Within r2SCAN+rVV10, GeSc$_2$STe$_3$ (R3m, no. 160) (-0.5% biaxial strain in the (0001) plane) is found to have a min. optical phonon freq. at Γ (imag. as negative) of 35.58 cm^-1.
CdSiAs$_2$ (Cm, no. 8) was studied in sX-LDA, where its calculated VBM–CBM gap equals 0.00 eV. Experiment gives CdSiAs2 (chalcopyrite, I-42d) a band gap of 1.55 eV.
ScAgAl (P$\bar{6}$m2, no. 187) was studied in MACE-MPA-0 (machine-learned potential), where its incompressibility equals 72 GPa.
BaCaCrF$_7$ (P2/c, no. 13) was studied in r2SCAN+U, where its n(Ba 5p) per atom summed over filled states equals 6.0, its centroid of the occupied Ba 5p PDOS (E$_{VBM}$ = 0) equals -10.31 eV, its n(Cr 3d) per atom summed over filled states equals 3.9, its centroid of the occupied Cr 3d PDOS (E$_{VBM}$ = 0) equals -2.03 eV, its n(F 2p) per atom summed over filled states equals 5.7 and its centroid of the occupied F 2p PDOS (E$_{VBM}$ = 0) equals -3.43 eV.
IrCuGa$_4$ (I422, no. 97) was studied in r²SCAN, where its basal-plane ρ$_e$-ph at 300 K equals 34.73 μΩ cm, its phonon-limited resistivity along the c axis at 300 K equals 47.81 μΩ cm, its electron-phonon coupling parameter equals 1.095 and its electron mean free path at 300 K equals 3.012 nm.
a-Al$_{18.1}$Pb$_{9.1}$Ge$_{6.3}$Zr$_{5.9}$O$_{60.6}$ was studied in r2SCAN+rVV10 (remark: a learned potential made the glass), where its minimum thermal conductivity at 300 K (Cahill-Pohl model) equals 0.81 W/m-K, its high-temperature minimum thermal conductivity (Cahill model) equals 0.88 W/m-K, its v$_L$ equals 4.43 km s⁻¹ and its transverse sound speed c$_T$ equals 2.36 km s⁻¹.
Within r2SCAN+rVV10, a-SiN:H (77 at.% Si, 11 at.% N and 12 at.% H, 2.346 g/cm3) (remark: a learned potential made the glass) is found to have a minimum thermal conductivity at 300 K (Cahill-Pohl model) of 1.1 W/m-K, a high-temperature minimum thermal conductivity (Cahill model) of 1.4 W/m-K, a v$_L$ of 7.73 km s⁻¹ and a transverse sound speed c$_T$ of 4.39 km s⁻¹.
La$_2$Pd$_4$AuZn$_3$ (P$\bar{4}$m2, no. 115) was studied in r²SCAN, where its maximum ρλ over the transport axes equals 16.5 ×10⁻¹⁶ Ω m².
Within r²SCAN, MgPd$_4$Sn$_3$ (I4/mmm, no. 139) is found to have a first-neighbor distance r(Mg–Pd) of 2.79 angstrom and a first-neighbor distance r(Pd–Sn) of 2.79 angstrom.
Within r2SCAN+U, NiMn2Fe3(PO4)6 (P1) is found to have an energy above the convex hull of 80 meV/atom and a ρ$_{calc}$ of 3.52 g/cm3.
Within r2SCAN+U and HSE06, CaFe2F10 (Pc) is found to have a high-frequency dielectric constant ε$_∞$ of 2.41, an ionic contribution to the dielectric constant of 3.76, an index of refraction (n) of 1.55, an optical anisotropy Δn of 0.006, a reflectivity below the band gap of 0.047 and an electronic polarizability α$_e$ of 14.3 Å³ per formula unit.
Ba$_2$HoPaSb$_4$ (P2/m, no. 10) was studied in r2SCAN+rVV10 (remark: 4f levels left out), where its calculated direct gap E$_g$^dir equals 0.32 eV.
Within r²SCAN, the Mössbauer hyperfine parameters of 57Fe in HfTi$_3$Fe$_4$ (P4/mmm, no. 123) is found to have a Fe isomer shift relative to α-Fe of -0.24 mm/s, a Fe quadrupole splitting of -0.01 mm/s, a zz component of the Fe electric-field-gradient tensor in its principal axis system of -0.044 ×10²¹ V/m² and an EFG asymmetry (Fe) of 0.62.
Within r2SCAN+rVV10, C$_5$H$_8$O$_5$ (C2, no. 5) is found to have a G-modulus of 6.1 GPa, a Young's modulus (Y) of 16.3 GPa, a Poisson coefficient of 0.33, a ρ$_{calc}$ of 1.58 g/cm3, a bulk modulus of 15.1 GPa and an A^U of 2.9.
Within r2SCAN+rVV10, LaAlTe$_3$ (C2/m, no. 12) (at 300 K) is found to have a median mean free path (MFP) of heat-conducting phonons of 28 nm, a median v$_g$ of heat-carrying phonons of 1.7 km s⁻¹ and a median heat-carrier lifetime of 13 ps.
Electrons in BiMgO(AsO4) (P-1) was studied in HSE06 with spin–orbit coupling, where its Seebeck coefficient at 300 K and a carrier concentration of 1e+18 cm⁻³ equals -620 uV/K, its Seebeck coefficient at 300 K and a carrier concentration of 1e+19 cm⁻³ equals -423 uV/K, its Seebeck coefficient at 300 K and a carrier concentration of 1e+20 cm⁻³ equals -234 uV/K and its Seebeck coefficient at 300 K and a carrier concentration of 1e+21 cm⁻³ equals -85 uV/K.
NaAsS$_2$ (P2$_1$/c, no. 14) was studied in r²SCAN, where its V/N equals 23.6 A^3/atom. When it is measured, the volume is 23.13 Å³/atom (diffraction).
Within r²SCAN, MgRh$_5$ (R32, no. 155) (+2.4% biaxial strain in the (0001) plane) (remark: without LO-TO splitting) is found to have a maximum zone-center phonon frequency (no LO-TO splitting) of 331 cm^-1.
Cd(NH$_3$)$_2$Cl$_2$ (C2/m, no. 12) was studied in r2SCAN+rVV10, where its CBM effective mass equals 0.39 m_e.
a-Si$_{29.7}$Ge$_{3.7}$O$_{66.7}$ was studied in r2SCAN+rVV10 (remark: a learned potential made the glass), where its density d equals 2.39 g/cm3.
Ca$_2$MgZn (P4/mmm, no. 123) was studied in r²SCAN, where its ħω_p equals 5.40 eV, its root-mean-square Fermi velocity equals 6.79 ×10⁵ m/s, its resistivity–mean free path product (ρλ) equals 12.6 ×10⁻¹⁶ Ω m², its lowest plasma frequency ω$_p$ equals 5.26 eV, its plasma frequency along the direction where it is highest equals 5.66 eV and its resistivity–mean free path product along the best axis equals 11.5 ×10⁻¹⁶ Ω m².
Within r2SCAN+rVV10, ScPuI$_4$ (P2/m, no. 10) is found to have an iodine 5p band centre (filled states only, Fermi level at zero) of -4.60 eV.
Mo$_3$Si$_5$Ge (C2, no. 5) was studied in HSE (remark: doubtful), where its hole effective mass (harmonic mean over directions) equals 0.481 m_e.
NbFe$_6$Ge$_6$ (P6/mmm, no. 191) was studied in r²SCAN, where its imaginary part of the interband dielectric function at 0.5 eV equals 29, its imaginary part of the interband dielectric function at 0.75 eV equals 44, its imaginary part of the interband dielectric function at 1 eV equals 39, its imaginary part of the interband dielectric function at 1.25 eV equals 32, its imaginary part of the interband dielectric function at 1.5 eV equals 23 and its imaginary part of the interband dielectric function at 2 eV equals 28.
The Zr 3d XPS peak of SrZrO$_3$ (P4/mbm, no. 127) (reference: zirconium, in space group 194) was studied in r²SCAN, where its electron binding energy with the valence band edge E$_v$ taken as zero equals 179.07 eV, its binding energy shift ΔE$_B$ equals 0.27 eV, its initial-state contribution to the core-level shift equals -2.02 eV and its core-hole screening contribution to the binding energy shift equals 2.29 eV.
Within rev-vdW-DF2, TlAlPAs (R3m, no. 160) is found to have a calculated VBM–CBM gap of 0.00 eV.
Within HSE06+D3, hexagonal HgO (+1.6% uniaxial strain along [0001]) (remark: doubtful: two programs disagree under rVV10) is found to have a mean NN distance of 2.030 angstrom, a min. O–1NN distance of 2.030 angstrom and a longest O bond length in the first coordination shell of 2.030 angstrom.
Within r2SCAN+rVV10, La$_8$Sb$_4$AsTe$_3$ (R$\bar{3}$m, no. 166) is found to have an antimony 5p band centre (filled states only, Fermi level at zero) of -2.32 eV, a n(As 4s) per atom summed over filled states of 1.5, an arsenic 4s band centre (filled states only, Fermi level at zero) of -10.48 eV, a n(As 4p) per atom summed over filled states of 3.9, an arsenic 4p band centre (filled states only, Fermi level at zero) of -2.48 eV and a n(Te 5s) per atom summed over filled states of 1.6.
ThRhSn (P$\bar{6}$2m, no. 189) was studied in r²SCAN, where its plasma frequency equals 2.1 eV, its root mean square electron velocity on the Fermi surface equals 0.42 ×10⁶ m/s, its electron–phonon coupling-weighted log-average phonon energy ħω_log equals 9.6 meV, its root-mean-square phonon energy ħω_2 weighted by electron–phonon coupling equals 11 meV, its λ⟨ω²⟩ equals 24 meV² and its phonon energy at which the cumulative electron-phonon coupling λ(ω) reaches half its total equals 9.4 meV.
post-perovskite CaSnO$_3$ was studied in r²SCAN, where its ⟨V$_{Bader}$⟩(Ca) equals 11.2 Å3, its ⟨V$_{Bader}$⟩(Sn) equals 10.0 Å3 and its ⟨V$_{Bader}$⟩(O) equals 13.2 Å3.
K3Lu(PO4)2 (P21/m) was studied in r²SCAN, where its CBM effective mass equals 0.52 m_e.
Within r2SCAN+rVV10 with HSE06 band edges, substitutional F on the Se site in Mg$_2$Cd$_3$Se$_5$ (I$\bar{4}$m2, no. 119) (site 4f at 0 0.5 0.65, in the growth that favours it most) (remark: further charges may be stable) is found to have a defect formation energy with E$_F$ halfway between the VBM and CBM of 1.12 eV.